gallium antimonide-I / PBEsol / G_Hill: 30.79 GPa / VRH Young's modulus: 77.00 GPa / elastic tensor component C11: 80.83 GPa / elastic tensor component C12: 36.77 GPa / elastic tensor component C44: 38.53 GPa / Poisson's ratio (Hill): 0.251; vs expt.: shear modulus 34.2 GPa (isotropic average of measured elastic constants), Young's modulus 88 GPa (zincblende, isotropic polycrystal average), C11 88.42 GPa (zincblende, 298 K), C12 40.33 GPa (cubic, single crystal, 298 K), C44 44.8 GPa (single crystal, 298 K, adiabatic), Poisson's ratio 0.3 (sphalerite)
rock-salt rubidium chloride / PBEsol / G_Hill: 8.39 GPa / VRH Young's modulus: 21.53 GPa / elastic tensor component C11: 38.87 GPa / elastic tensor component C12: 5.40 GPa / elastic tensor component C44: 5.08 GPa / Poisson's ratio (Hill): 0.283; vs expt.: shear modulus 7.63 GPa (rock salt, 295 K, Hill average from single-crystal stiffnesses, ultrasonic pulse), Young's modulus 21 GPa (cubic, polycrystal, 293 K), C11 36.3 GPa (rock salt, single crystal), C12 6.45 GPa (300 K), C44 4.7 GPa (295 K), Poisson's ratio 0.3 (polycrystal, 298 K)
MgHgSeTe (space group R3m, rhombohedral) / LDA / G_Hill: 14.09 GPa / VRH Young's modulus: 38.22 GPa / elastic tensor component C11: 72.35 GPa / elastic tensor component C12: 37.91 GPa / elastic tensor component C13: 29.27 GPa
InAlSb2 (space group R3m) / PET-OMAD-S (machine-learned potential) / G_Hill: 24.87 GPa / VRH Young's modulus: 63.44 GPa / elastic tensor component C11: 84.10 GPa / elastic tensor component C12: 29.57 GPa / elastic tensor component C13: 26.12 GPa / elastic tensor component C33: 91.80 GPa
layered RhLiO2 (space group R-3m, rhombohedral), uniaxially strained by +1.6% along [11-20] / PBEsol / G_Hill: 50.79 GPa / VRH Young's modulus: 134.5 GPa / energy difference ΔE with respect to the unstrained lattice: 1.362 meV per atom / uniaxial stress (+ tensile, − compressive): 3.082 GPa / Poisson's ratio (Hill): 0.324
GaAlP2 (space group P-4m2, tetragonal) / PBEsol / G_Hill: 49.19 GPa / VRH Young's modulus: 123.9 GPa / elastic tensor component C11: 160.8 GPa / elastic tensor component C12: 33.43 GPa / elastic tensor component C13: 63.12 GPa
BiNaSe2 (space group R-3m, rhombohedral) / PET-OMAD-S (machine-learned potential) / G_Hill: 21.38 GPa / VRH Young's modulus: 53.50 GPa / elastic tensor component C11: 68.51 GPa / elastic tensor component C12: 20.35 GPa / elastic tensor component C13: 23.48 GPa / elastic tensor component C33: 52.53 GPa
rock-salt yttrium bismuthide (space group Fm-3m, cubic) / PBEsol / G_Hill: 34.08 GPa / VRH Young's modulus: 85.83 GPa / elastic tensor component C11: 146.4 GPa / elastic tensor component C12: 15.96 GPa / elastic tensor component C44: 21.38 GPa / largest normal-mode wavenumber at the simulation cell's Brillouin-zone center: 152.3 cm^-1
MgCdSe2 (space group P-4m2) / PET-MAD-S 1.6 (machine-learned potential) / G_Hill: 17.09 GPa / VRH Young's modulus: 45.82 GPa / elastic tensor component C11: 75.43 GPa / elastic tensor component C12: 27.50 GPa / elastic tensor component C13: 41.49 GPa / elastic tensor component C33: 59.30 GPa
NaTl-type GaLi / optB86b-vdW / G_Hill: 27.66 GPa / VRH Young's modulus: 68.55 GPa / elastic tensor component C11: 61.73 GPa / elastic tensor component C12: 34.76 GPa / elastic tensor component C44: 44.57 GPa / Poisson's ratio (Hill): 0.239
Co2RhTa (space group P4/mmm, tetragonal) / MACE-MPA-0 (machine-learned potential) / G_Hill: 132.9 GPa / VRH Young's modulus: 341.8 GPa / elastic tensor component C11: 410.6 GPa / elastic tensor component C12: 216.2 GPa / elastic tensor component C13: 193.8 GPa / elastic tensor component C33: 373.9 GPa
P4O3S3 (space group C2, monoclinic) / PBE+D3(BJ) / G_Hill: 11.87 GPa / VRH Young's modulus: 29.97 GPa / Poisson's ratio (Hill): 0.263
chalcopyrite lithium gallium telluride / PET-OMAD-S (machine-learned potential) / G_Hill: 11.51 GPa / VRH Young's modulus: 30.36 GPa / elastic tensor component C11: 36.96 GPa / elastic tensor component C12: 19.08 GPa / elastic tensor component C13: 25.19 GPa / elastic tensor component C33: 40.11 GPa
BaCl2 (barium chloride) (space group Fm-3m, cubic), in the SrCl2 lattice / PBE+D3(BJ) / G_Hill: 14.02 GPa / VRH Young's modulus: 38.90 GPa / elastic tensor component C11: 83.09 GPa / elastic tensor component C12: 45.00 GPa / elastic tensor component C44: 11.40 GPa
rock-salt KCl (space group Fm-3m) / PBEsol / G_Hill: 10.02 GPa / VRH Young's modulus: 25.49 GPa / elastic tensor component C11: 43.55 GPa / elastic tensor component C12: 6.17 GPa / elastic tensor component C44: 6.42 GPa; vs expt.: shear modulus 9.51 GPa (NaCl structure, polycrystal, 298 K, Voigt-Reuss-Hill average of single-crystal constants, from single-crystal elastic constants), Young's modulus 24 GPa (298 K, forged single crystal), C11 40.69 GPa (cubic, single crystal, 298 K), C12 7.11 GPa (cubic, single crystal, 298 K), C44 6.27 GPa (single crystal, 298 K, adiabatic)
Be4Se3S (space group P-43m, cubic) / PET-OMAD-S (machine-learned potential) / G_Hill: 54.14 GPa / VRH Young's modulus: 132.3 GPa / largest normal-mode wavenumber at the simulation cell's Brillouin-zone center: 613.6 cm^-1 / energy of mixing ΔE_mix (reference states: BeSe and BeS, both in space group F-43m): 10.80 meV per atom / Poisson's ratio (Hill): 0.222 / speed of sound (longitudinal, polycrystalline): 6.224 km s⁻¹